{"compound": "CaZnSn", "space_group": "Pnma", "experiment": "CaZnSn (P63mc): volume = 23.86 Å³/atom (diffraction)", "method": "DFT-r2SCAN", "volume per atom [Å^3/atom]": 24}
{"compound": "tetragonal LaGdCu2O2Te2", "space_group": "P4mm", "method": "DFT-r2SCAN", "volume per atom [Å^3/atom]": 20}
{"compound": "monoclinic RaIn2O4", "space_group": "P2_1/m", "method": "DFT-r2SCAN", "volume per atom [Å^3/atom]": 16}
{"compound": "Y8P3OSe4", "space_group": "R-3m", "method": "DFT-r2SCAN", "volume per atom [Å^3/atom]": 22}
{"compound": "hexagonal CHI3", "space_group": "P6_3", "system": "at 8 GPa", "method": "CHGNet 0.3.0+D3(BJ) (machine-learned potential)", "volume per atom [Å^3/atom]": 23}
{"compound": "hexagonal CuAg6Sb2", "space_group": "P-62m", "method": "DFT-PBEsol", "volume per atom [Å^3/atom]": 19}
{"compound": "Mg6Se5S", "space_group": "P-62m", "method": "DFT-PBEsol", "volume per atom [Å^3/atom]": 20}
{"compound": "trigonal PdNi2Au2In", "space_group": "P3m1", "method": "r2SCAN-L", "volume per atom [Å^3/atom]": 16}
{"compound": "tetragonal manganese(III) fluoride", "space_group": "I4_1/a", "experiment": "MnF3 (C2/c): volume = 12.55 Å³/atom (diffraction)", "method": "r2SCAN+U+rVV10", "volume per atom [Å^3/atom]": 17}
{"compound": "Ca2BiCrO6", "space_group": "Cmc21", "method": "r2SCAN+U", "volume per atom [Å^3/atom]": 15}
{"compound": "C24H20Si", "space_group": "P-421c", "system": "-0.5% biaxial strain in the (110) plane", "experiment": "unstrained C24H20Si (P-421c): volume = 10.29 Å³/atom (293 K, diffraction)", "method": "rVV10", "volume per atom [Å^3/atom]": 9}
{"compound": "tetragonal Ag7Cu", "space_group": "P4/mmm", "method": "MACE-MPA-0 (machine-learned potential)", "volume per atom [Å^3/atom]": 17}
{"compound": "ZrCuGe", "space_group": "I4/mmm", "method": "DFT-r2SCAN", "volume per atom [Å^3/atom]": 16}
{"compound": "Gd(SeO4)F", "space_group": "Pnma", "method": "DFT-r2SCAN", "volume per atom [Å^3/atom]": 15}
{"compound": "monoclinic CoPtPd2Si4", "space_group": "Pm", "method": "DFT-PBEsol", "volume per atom [Å^3/atom]": 14}
{"compound": "tetragonal Mo2Rh9Cu", "space_group": "P4/mmm", "method": "DFT-r2SCAN", "volume per atom [Å^3/atom]": 14}